First-principles data

Formula & Space group & Case & Functional & Theoretical band gap [eV] & measured \\
\hline
AgInSe2 & R-3m & - & AM05 & 0.00 & AgInSe2 (I-42d): band gap = 1.18 eV \\
Ca2Al2O5 & Ima2 & - & DFT-HSE06 & 5.31 & - \\
ScF$_{3}$ (scandium trifluoride) & Pm-3m & - & DFT-HSE06 & 8.80 & - \\
CoCrN$_{2}$ & I-42d & - & DFT-r2SCAN & 0.00 & - \\
Cu2GeS3 & Fdd2 & - & DFT-HSE06 & 1.05 & Cu2GeS3 (Cc): band gap = 1.59 eV (exciton photoluminescence) \\
MgSnP$_{2}$ & I-42d & - & evGW0 & 2.39 & - \\
HgTl$_{2}$PbBr$_{4}$ & C2/m & ε$_{biax}$ = -1.5% in the (100) plane & WC & 1.66 & - \\
ScTaN$_{2}$O & Ima2 & - & DSH+SOC & 2.10 & - \\